DFT results

Calculations on Cl2Rb (I4/mmm) with PBEsol+D4 yield a lowest optical phonon frequency at Γ (imaginary shown as negative) of 24.44 cm⁻¹, a direction-averaged optical dielectric constant of 3.277, a static refractive index n(0) averaged over directions of 1.810 and a linear birefringence (e-ray index minus o-ray index) of 0.766.
Calculations on CaCu2Ga3 (P6/mmm) with r2SCAN yield a mean atomic volume of 17 Å³/atom.
With HSE06, we obtain for Cu2GaMn (Fm-3m) a near-Fermi-level density of states (DOS, window half-width ≈ 0.2 eV) of 0.253 states/eV per atom, a spin polarization around the Fermi energy of -14.64 %, a G_VRH of 36.94 GPa, an aggregate Young's modulus Y (VRH) of 99.19 GPa, a C11 of 116.3 GPa and a C12 of 99.23 GPa.
Calculations on fcc Cu with vdW-DF3-opt2 yield a bulk modulus B_0 of 150 GPa. Experimentally, it has a bulk modulus of 137 GPa.
With r2SCAN, we obtain for Y3Mo in contact with SiO2 (remark: a learned potential made the glass) a gate electrode EWF of 3.068 eV and a work function Φ of the detached electrode of 2.844 eV.
Calculations on Sr2SiS4 (P21/m) with r2SCANh yield a mean atomic volume of 25 Å³/atom.
With r2SCAN, we obtain for O4WZr (Pc) a lowest optical phonon frequency at Γ (imaginary shown as negative) of 128.4 cm⁻¹.
With HSE06, we obtain for Ba2Zn2Sb2O (P63/mmc) a theoretical energy gap of 1.1 eV.
Calculations on BaBiF7 (Pa-3) (calculated at 300 K) with r2SCAN yield a force from third-order IFCs as % of that from second-order IFCs at classical thermal displacements of 18, a 4ph percentage of the scattering rate of heat-carrying modes of 15 and a coherences' conductivity κ_C as a percentage of total lattice thermal conductivity of 51.
With PBEsol, we obtain for CuSrZn (P4/nmm) a heat of formation of -0.1 eV per atom.
Calculations on ordered SrZnSn0.5Si0.5 (P-6m2) with r2SCAN yield a density of states at the Fermi energy of 0.23 per eV per atom.
With r2SCAN, we obtain for Al2Ca2O5 (Fmmm) a heat of formation of -3.3 eV per atom. Experimentally, Al2Ca2O5 (phase not stated) has a formation enthalpy of -704 kcal/mol (298 K).
Calculations on MoPt2-type Ni2V with HSE06 yield a theoretical energy gap of 0.0 eV.
With r2SCAN, we obtain for Cs2NaMn(CN)6 (P21/c) a Cs root mean square displacement (1D RMSD) at 298 K of 0.206 angstrom, a Na root mean square displacement (1D RMSD) at 298 K of 0.155 angstrom, a Mn root mean square displacement (1D RMSD) at 298 K of 0.140 angstrom, a C root mean square displacement (1D RMSD) at 298 K of 0.165 angstrom and a N root mean square displacement (1D RMSD) at 298 K of 0.211 angstrom.
With r2SCAN+rVV10, we obtain for Sc3Te4 (R3m) a CIELAB lightness L* of 67, an a* (CIELAB colour) of -4, a CIELAB b* (+ yellow, − blue) of -3 and a chroma in the CIE L*a*b* colour space of 5.
Calculations on ZrPdGe2 (P4/nmm) with PBEsol yield a lowest optical phonon frequency at Γ (imaginary shown as negative) of 87.67 cm⁻¹, a phonon-limited basal-plane resistivity at room temperature of 28.60 micro-ohm cm, a phonon-limited electrical resistivity ρ_c at room temperature of 46.04 micro-ohm cm, an electron-phonon coupling constant λ of 0.392 and a 300 K electron mean free path of 5.837 nm.
With r2SCAN with HSE06 band edges, we obtain for interstitial Mg in MgGaF5 (C2221) (in the growth that favours it most) (remark: further charges may be stable) a charge-state +2 formation energy (E_F at the VB maximum) of -9.67 eV and a charge-state +1 formation energy (E_F at the VB maximum) of -4.05 eV.
Calculations on Al4La3Si4 (Immm) with r2SCAN yield an occupation n_3p per Si atom of 2.9 and a DOS-weighted average of E − E_F over occupied Si 3p states of -3.68 eV.
Calculations on the hexagonal BN(0001)/CsAu(110) interface with r2SCAN+rVV10 yield a work of separation of 0.33 J/m^2, a closest atomic contact across the interface of 3.44 angstrom and a potential step due to the interface dipole of -0.03 eV.
With r2SCAN, we obtain for the (10-10) surface of CsH (P6_3/mmc) (18.6 Å thick layer) a surface ionization energy of 2.3 eV.
With r2SCAN, we obtain for LiO6ScSi2 pyroxene (C2/c) a shear modulus of 66.1 GPa, a Young's modulus of 166 GPa, a lateral contraction ratio ν of 0.25, a crystal density of 3.07 g/cm^3, a modulus of hydrostatic compression of 108 GPa and an elastic anisotropy index Aᵁ of 0.80. In experiments on it, the bulk modulus is 111 GPa (clinopyroxene HT-C2/c).
With r2SCAN, we obtain for Cu5GaY6 (Cmmm) a position of the reflectivity dip of 430 nm and a R_min at the reflectivity dip of 35 %.
With HSE06, we obtain for interstitial Cu in glassy Al25Si12.5O62.5 (at.%) (site-to-site average) (remark: this method missed its lab check; a learned potential made the glass; HSE06 spreads holes too much in silica) an unrelaxed charge transition level from E_VBM, +2 → +1 in the +2 geometry of 3.00 eV, a vertical CTL (+2 → +1) depth from the CBM of 2.74 eV, an unrelaxed charge transition level from E_VBM, 0 → +1 in the 0 geometry of 2.40 eV, a vertical CTL (0 → +1) depth from the CBM of 3.34 eV, an unrelaxed charge transition level from E_VBM, 0 → -1 in the 0 geometry of 5.69 eV and a vertical CTL (0 → -1) depth from the CBM of 0.08 eV.
Calculations on BaC2CuO6 (P-1) with HSE06 yield a largest absolute integrated magnetization in any Cu atomic sphere of 0.76 μB.
Calculations on Pd3In (Pm-3m) (-0.75% biaxial strain in the (111) plane) with LDA yield a lowest optical phonon frequency at Γ (imaginary shown as negative) of 129.9 cm⁻¹.
Calculations on the (101) surface of BaSiSb2 (I-42d) with r2SCAN+rVV10 yield an E_surf of 0.6 J/m^2.
With r2SCAN, we obtain for AuCu2Pd (Pmmn) an ε′(633 nm) of -9.5 and an imaginary part of the dielectric constant at a wavelength of 633 nm of 15.
Calculations on Bi2MgO6Pt (P2_1/c) with GW (G0W0@r2SCAN) yield a theoretical min. direct gap of 3.04 eV, a quasiparticle weight at the valence band maximum of 0.76, a quasiparticle renormalization factor Z at the CBM of 0.79, a theoretical SOC-corrected band gap of 2.72 eV and a theoretical SOC-corrected minimum direct gap of 2.86 eV.
With HSE06, we obtain for ordered Cs2Si2Te1.5Se3.5 (Cc) a theoretical min. direct gap of 2.94 eV.
With HSE06, we obtain for F incorporated on the O sublattice next to interstitial H in wurtzite BeO (remark: some electrons of F_O–H_i(-4) may be the host's own; F_O–H_i(-4) may not be converged) a total spin moment for q = -4 of 0 μB.
Calculations on K2Mg5In3 (I4/mmm) with r2SCAN yield a mean atomic volume of 29 Å³/atom.
Calculations on holes in Ag2Al2Te3S (C2) with HSE06 + spin-orbit coupling yield a thermoelectric power at room temperature and a carrier density of 1e+18 cm⁻³ of 418 uV/K, a thermoelectric power at room temperature and a carrier density of 1e+19 cm⁻³ of 232 uV/K, a thermoelectric power at room temperature and a carrier density of 1e+20 cm⁻³ of 104 uV/K and a thermoelectric power at room temperature and a carrier density of 1e+21 cm⁻³ of 78 uV/K.